Calculations on CaSc2FeO6 (R-3) with CHGNet 0.3.0 (machine-learned potential) (remark: without LO-TO splitting) yield a maximum zone-center phonon frequency (no LO-TO splitting) of 526 cm^-1.

With r²SCAN, we obtain for Cu2Mg2Sr3P4 (No. 164) (remark: without LO-TO splitting) a maximum zone-center phonon frequency (no LO-TO splitting) of 346 cm^-1.

With LDA, we obtain for calcium hexafluorosilicate (CaSiF6) (No. 225) (using the CaTiF6 cell parameters) (remark: without LO-TO splitting) a maximum zone-center phonon frequency (no LO-TO splitting) of 653 cm^-1.

Calculations on Sr2TaMoO6 (I4/m) with r2SCAN+U (remark: has imaginary modes; without LO-TO splitting) yield a maximum zone-center phonon frequency (no LO-TO splitting) of 834 cm^-1.

With r²SCAN, we obtain for ZnCdSi2P4 (No. 82) (remark: without LO-TO splitting) a maximum zone-center phonon frequency (no LO-TO splitting) of 487 cm^-1.

With GGA-PBEsol, we obtain for Zn5CdTe6 (P31m) (remark: without LO-TO splitting) a maximum zone-center phonon frequency (no LO-TO splitting) of 187 cm^-1.

Calculations on wurtzite GeC (P63mc) (-2.25% biaxial strain in the (0001) plane) with GGA-PBEsol (remark: without LO-TO splitting) yield a maximum zone-center phonon frequency (no LO-TO splitting) of 774 cm^-1.

Calculations on calcium nitride chloride (Ca2NCl) (No. 166) with PET-OMat-S (machine-learned potential) (remark: without LO-TO splitting) yield a maximum zone-center phonon frequency (no LO-TO splitting) of 404 cm^-1.

Calculations on InHg2CuTe4 (No. 8) (+3.6% equibiaxial strain in (010)) with N12 (remark: without LO-TO splitting) yield a maximum zone-center phonon frequency (no LO-TO splitting) of 154 cm^-1.

Calculations on SnPbSTe (No. 12) with SevenNet-l3i5 (machine-learned potential) (remark: without LO-TO splitting) yield a maximum zone-center phonon frequency (no LO-TO splitting) of 162 cm^-1.

With r2SCAN+U, we obtain for SnMnBiO6 (No. 7) (remark: has imaginary modes; without LO-TO splitting) a maximum zone-center phonon frequency (no LO-TO splitting) of 706 cm^-1.

Calculations on ScCoLa2O6 (No. 225) with r2SCAN+U (remark: has imaginary modes; without LO-TO splitting) yield a maximum zone-center phonon frequency (no LO-TO splitting) of 813 cm^-1.

Calculations on Rb2CdF4 (I4/mmm) with PET-MAD-S 1.6 (machine-learned potential) (remark: without LO-TO splitting) yield a maximum zone-center phonon frequency (no LO-TO splitting) of 437 cm^-1.

Calculations on GaInSrF6 (No. 149) with r²SCAN (remark: has imaginary modes; without LO-TO splitting) yield a maximum zone-center phonon frequency (no LO-TO splitting) of 503 cm^-1.

With PET-OMat-S (machine-learned potential), we obtain for TiNbMoAl (P4mm) (remark: without LO-TO splitting) a maximum zone-center phonon frequency (no LO-TO splitting) of 292 cm^-1.

Calculations on In3NaP2Te2 (No. 115) (using the AgIn3P2Te2 cell parameters) with PET-MAD-S 1.6 (machine-learned potential) (remark: without LO-TO splitting) yield a maximum zone-center phonon frequency (no LO-TO splitting) of 322 cm^-1.

With MACE-MPA-0 (machine-learned potential), we obtain for AgAlO2 (Pna21) (remark: without LO-TO splitting) a maximum zone-center phonon frequency (no LO-TO splitting) of 814 cm^-1. Experiment gives AgAlO2 (3-layer polytype, R-3m) a highest zone-centre phonon of 711 cm⁻¹ (powder, Raman).

Calculations on Al5NP4 (No. 44) with r²SCAN (remark: without LO-TO splitting) yield a maximum zone-center phonon frequency (no LO-TO splitting) of 661 cm^-1.

Calculations on AlNiNb (No. 216) with MACE-MPA-0 (machine-learned potential) (remark: without LO-TO splitting) yield a maximum zone-center phonon frequency (no LO-TO splitting) of 277 cm^-1.

Calculations on MgAs2Te4 (R-3m) with r2SCAN+rVV10 (remark: without LO-TO splitting) yield a maximum zone-center phonon frequency (no LO-TO splitting) of 239 cm^-1.

Calculations on Sm2(CN2)3 (C2/m) with r²SCAN (remark: without LO-TO splitting) yield a maximum zone-center phonon frequency (no LO-TO splitting) of 2086 cm^-1. In experiments on Sm2(CN2)3 (C2/m), the highest zone-centre phonon is 2023 cm⁻¹ (infrared).

With PBEsol+U, we obtain for double perovskite IrZnLa2O6 (remark: without LO-TO splitting) a maximum zone-center phonon frequency (no LO-TO splitting) of 661 cm^-1.

Calculations on Cr4Ru (I4/m) (+2% biaxial strain in the (001) plane, other dimensions held) with HSE (remark: without LO-TO splitting) yield a maximum zone-center phonon frequency (no LO-TO splitting) of 319 cm^-1.

Calculations on SnGe4Se4Te (No. 160) (-1.5% equibiaxial strain in (0001)) with SevenNet-l3i5 (machine-learned potential) (remark: without LO-TO splitting) yield a maximum zone-center phonon frequency (no LO-TO splitting) of 204 cm^-1.